With r2SCAN0, we obtain for CsPO3 (cesium metaphosphate) (space group Pnma, No. 62) a calculated smallest direct gap of 7.84 eV, a volumetric mass density of 3.58 g/cm3 and an energy relative to the most stable decomposition products of 11 meV per atom.
Calculations on Nd3ScO6 (space group R-3) with hybrid DFT (HSE06) (remark: 4f levels left out) yield a calculated smallest direct gap of 5.88 eV.
With GW (G0W0@r2SCAN), we obtain for SrTiO3 (space group P4mm) a calculated smallest direct gap of 4.10 eV, a quasiparticle weight at the valence band maximum of 0.74, a QP renormalization factor Z_CBM of 0.75, a calculated band-gap energy (incl. SOC) of 3.63 eV and a calculated direct band gap with SOC of 4.08 eV. Experimentally, SrTiO3 (Pm-3m) has a band gap of 3.2 eV (bulk). Experimentally, SrTiO3 (cubic perovskite, Pm-3m) has a smallest direct gap of 3.77 eV (single crystal, 300 K, spectroscopic ellipsometry).
With GW (G0W0@HSE06), we obtain for Hg3BeSe4 (space group I-42m, No. 121) a calculated smallest direct gap of 1.06 eV, a quasiparticle weight at the valence band maximum of 0.76, a QP renormalization factor Z_CBM of 0.78, a calculated band-gap energy (incl. SOC) of 0.97 eV and a calculated direct band gap with SOC of 0.97 eV.
Calculations on LiNiCl4 (space group P-1, No. 2) with hybrid DFT (HSE06) yield a calculated smallest direct gap of 1.58 eV.
With hybrid DFT (HSE06), we obtain for NaLa3GeS7 (space group P63, No. 173) a calculated smallest direct gap of 3.17 eV and a calculated band-gap energy (incl. SOC) of 2.92 eV.
With r2SCAN+rVV10, we obtain for Tl3Nd2SmSe6 (space group C2/m) (remark: 4f levels left out) a calculated smallest direct gap of 2.06 eV, a calculated band-gap energy (incl. SOC) of 1.30 eV and a calculated direct band gap with SOC of 1.88 eV.
With hybrid DFT (HSE06), we obtain for KLiIn2Br8 (space group I-4m2, No. 119) a calculated smallest direct gap of 3.92 eV, a calculated band-gap energy (incl. SOC) of 3.80 eV and a calculated direct band gap with SOC of 3.80 eV.
Calculations on Sr2EuFeO5 (space group Fmmm, No. 69) with hybrid DFT (HSE06) yield a calculated smallest direct gap of 2.20 eV.
Calculations on Cs4MgS3 (space group P-1, No. 2) with hybrid DFT (HSE06) yield a calculated smallest direct gap of 2.78 eV and a calculated band-gap energy (incl. SOC) of 2.78 eV.
With DFT (r2SCAN), we obtain for Fr2Mg3H8 (space group C2/m) a calculated smallest direct gap of 3.14 eV, a calculated band-gap energy (incl. SOC) of 2.83 eV and a calculated direct band gap with SOC of 3.09 eV.
Calculations on Tl2SiF6 (thallium(I) hexafluorosilicate) (space group Fm-3m, No. 225) with DFT (r2SCAN) yield a calculated smallest direct gap of 5.37 eV and a calculated band-gap energy (incl. SOC) of 5.12 eV.
Calculations on InNb4Te4Se4 (space group R3m, No. 160) with r2SCAN+rVV10 yield a calculated smallest direct gap of 0.60 eV and a calculated band-gap energy (incl. SOC) of 0.41 eV.
With hybrid DFT (HSE06), we obtain for double perovskite Ba2SmSbO6 (remark: 4f levels left out) a calculated smallest direct gap of 5.71 eV, a calculated band-gap energy (incl. SOC) of 5.70 eV and a calculated direct band gap with SOC of 5.70 eV.
Calculations on BaMn3S4 (space group P2/c, No. 13) with hybrid DFT (HSE06) yield a calculated smallest direct gap of 2.99 eV and a volumetric mass density of 3.42 g/cm3.
With hybrid DFT (HSE06), we obtain for Tl2OsBr4Cl2 (space group C2/m, No. 12) a calculated smallest direct gap of 1.41 eV.